First-principles data

With r²SCAN, we obtain for Sc6Ga2N [Fm-3m] (ε_biax = +1% in the (001) plane) a basal-plane resistivity due to electron-phonon scattering at 300 K of 77.79 uOhm cm, a phonon contribution to the c-axis resistivity at 300 K of 78.07 uOhm cm, an electron-phonon mass enhancement parameter λ of 0.487 and an electron mean free path (EMFP) at 300 K of 2.649 nm. Calculations on ZrNb5N6 [P-6m2] with r²SCAN yield a basal-plane resistivity due to electron-phonon scattering at 300 K of 26.14 uOhm cm, a phonon contribution to the c-axis resistivity at 300 K of 39.62 uOhm cm, an electron-phonon mass enhancement parameter λ of 0.231 and an electron mean free path (EMFP) at 300 K of 10.85 nm. With PBEsol, we obtain for In2GaTe3 [P-3m1] (ε_biax = +1% in the (0001) plane) a basal-plane resistivity due to electron-phonon scattering at 300 K of 24.13 uOhm cm, a phonon contribution to the c-axis resistivity at 300 K of 24.64 uOhm cm, an electron-phonon mass enhancement parameter λ of 0.637 and an electron mean free path (EMFP) at 300 K of 5.948 nm. Calculations on BaPdAgCd [R3m] with r²SCAN yield a basal-plane resistivity due to electron-phonon scattering at 300 K of 13.84 uOhm cm, a phonon contribution to the c-axis resistivity at 300 K of 48.52 uOhm cm, an electron-phonon mass enhancement parameter λ of 0.349 and an electron mean free path (EMFP) at 300 K of 10.34 nm. Calculations on Sc2CS [R-3m] with PBEsol (remark: doubtful) yield a basal-plane resistivity due to electron-phonon scattering at 300 K of 36.10 uOhm cm, a phonon contribution to the c-axis resistivity at 300 K of 43.31 uOhm cm, an electron-phonon mass enhancement parameter λ of 0.129 and an electron mean free path (EMFP) at 300 K of 21.21 nm. With PBEsol, we obtain for ZnZr3Ti2 [P4/mmm] (remark: doubtful) a basal-plane resistivity due to electron-phonon scattering at 300 K of 84.05 uOhm cm, a phonon contribution to the c-axis resistivity at 300 K of 175.0 uOhm cm, an electron-phonon mass enhancement parameter λ of 1.477 and an electron mean free path (EMFP) at 300 K of 1.238 nm. With r²SCAN, we obtain for Mo2IrAl9 [P312] a basal-plane resistivity due to electron-phonon scattering at 300 K of 45.68 uOhm cm, a phonon contribution to the c-axis resistivity at 300 K of 58.06 uOhm cm, an electron-phonon mass enhancement parameter λ of 0.324 and an electron mean free path (EMFP) at 300 K of 6.649 nm. With r²SCAN, we obtain for CaRh2GaGe [I4mm] a basal-plane resistivity due to electron-phonon scattering at 300 K of 21.15 uOhm cm, a phonon contribution to the c-axis resistivity at 300 K of 12.01 uOhm cm, an electron-phonon mass enhancement parameter λ of 0.289 and an electron mean free path (EMFP) at 300 K of 9.265 nm. With r²SCAN, we obtain for HfTiSi [P4/nmm] a basal-plane resistivity due to electron-phonon scattering at 300 K of 27.48 uOhm cm, a phonon contribution to the c-axis resistivity at 300 K of 65.28 uOhm cm, an electron-phonon mass enhancement parameter λ of 0.443 and an electron mean free path (EMFP) at 300 K of 3.726 nm. With PBEsol, we obtain for ReB2-type RuB2 [P6_3/mmc] a basal-plane resistivity due to electron-phonon scattering at 300 K of 91.64 uOhm cm, a phonon contribution to the c-axis resistivity at 300 K of 15.45 uOhm cm and an electron mean free path (EMFP) at 300 K of 6.183 nm. In experiments on RuB2 (orthorhombic layered, puckered boron honeycomb, Pmmn), the resistivity is 22.5 μΩ cm (315 K, electrical transport). With PBEsol, we obtain for Sc2SiSe [P4/mmm] a basal-plane resistivity due to electron-phonon scattering at 300 K of 18.66 uOhm cm, a phonon contribution to the c-axis resistivity at 300 K of 15.79 uOhm cm, an electron-phonon mass enhancement parameter λ of 0.161 and an electron mean free path (EMFP) at 300 K of 16.82 nm. With r²SCAN, we obtain for VTaNb [P3m1] (on the lattice of TiTaNb) (remark: doubtful) a basal-plane resistivity due to electron-phonon scattering at 300 K of 56.27 uOhm cm, a phonon contribution to the c-axis resistivity at 300 K of 48.17 uOhm cm, an electron-phonon mass enhancement parameter λ of 1.523 and an electron mean free path (EMFP) at 300 K of 1.361 nm. With r²SCAN, we obtain for HfRhPt [P6_3/mmc] a basal-plane resistivity due to electron-phonon scattering at 300 K of 47.79 uOhm cm, a phonon contribution to the c-axis resistivity at 300 K of 39.75 uOhm cm, an electron-phonon mass enhancement parameter λ of 0.557 and an electron mean free path (EMFP) at 300 K of 4.089 nm. With PBEsol, we obtain for SrYAg2 [P4/mmm] (keeping the SrCaAg2 lattice) a basal-plane resistivity due to electron-phonon scattering at 300 K of 20.93 uOhm cm, a phonon contribution to the c-axis resistivity at 300 K of 24.46 uOhm cm, an electron-phonon mass enhancement parameter λ of 0.425 and an electron mean free path (EMFP) at 300 K of 5.994 nm. Calculations on TiPtAuLi [I-4m2] (keeping the TiPtAuCu lattice) with PBEsol (remark: doubtful) yield a basal-plane resistivity due to electron-phonon scattering at 300 K of 23.66 uOhm cm, a phonon contribution to the c-axis resistivity at 300 K of 51.25 uOhm cm, an electron-phonon mass enhancement parameter λ of 0.095 and an electron mean free path (EMFP) at 300 K of 17.85 nm. Calculations on Ti2W3N5 [P-6m2] with r²SCAN yield a basal-plane resistivity due to electron-phonon scattering at 300 K of 40.72 uOhm cm, a phonon contribution to the c-axis resistivity at 300 K of 73.14 uOhm cm, an electron-phonon mass enhancement parameter λ of 0.419 and an electron mean free path (EMFP) at 300 K of 5.590 nm. With PBEsol, we obtain for V4LiCuC2 [P-6m2] (keeping the V4AuCuC2 lattice) a basal-plane resistivity due to electron-phonon scattering at 300 K of 76.72 uOhm cm, a phonon contribution to the c-axis resistivity at 300 K of 71.20 uOhm cm, an electron-phonon mass enhancement parameter λ of 0.848 and an electron mean free path (EMFP) at 300 K of 1.897 nm.